Calculated properties

Formula, Space group, Functional, Remark, Result, expt.
VW3(PO4)6, P1, HSE06, -, calculated min. direct gap 1.58 eV, -
KLiHg2F8, P-1, HSE06, -, calculated min. direct gap 2.30 eV; calculated band-gap energy (incl. SOC) 2.27 eV, -
La4NS3Cl3, "P63mc, No. 186", HSE06, -, calculated min. direct gap 4.05 eV; calculated band-gap energy (incl. SOC) 4.03 eV, -
Rb2TbNpO6, "Fm-3m, No. 225", HSE06, 4f levels left out, calculated min. direct gap 3.08 eV; calculated band-gap energy (incl. SOC) 2.71 eV; calculated min. direct gap (incl. SOC) 2.72 eV, -
LaCu3O6, "R-3m, No. 166", r2SCAN, -, calculated min. direct gap 0.82 eV, -
KNa2BO3, Pmmn, HSE06, -, calculated min. direct gap 4.99 eV; calculated band-gap energy (incl. SOC) 4.68 eV, -
Cs6RaCl8, "Fm-3m, No. 225", HSE06, -, calculated min. direct gap 6.22 eV; calculated band-gap energy (incl. SOC) 6.16 eV; calculated min. direct gap (incl. SOC) 6.16 eV, -
Ag2Mo2O7 (silver dimolybdate), "P-1, No. 2", r²SCANh, -, calculated min. direct gap 2.97 eV, smallest direct gap 2.71 eV (diffuse reflectance)
Na8HfSb4, Fd-3m, HSE06, -, calculated min. direct gap 1.93 eV; calculated band-gap energy (incl. SOC) 1.72 eV; calculated min. direct gap (incl. SOC) 1.72 eV, -
CaLaMgSbO6, "Pc, No. 7", r2SCAN, -, calculated min. direct gap 4.76 eV, -
Ce5C2Cl9, P-1, HSE06, -, calculated min. direct gap 2.44 eV, -
CuCd2GaS4, Cm, HSE06, -, calculated min. direct gap 1.14 eV, -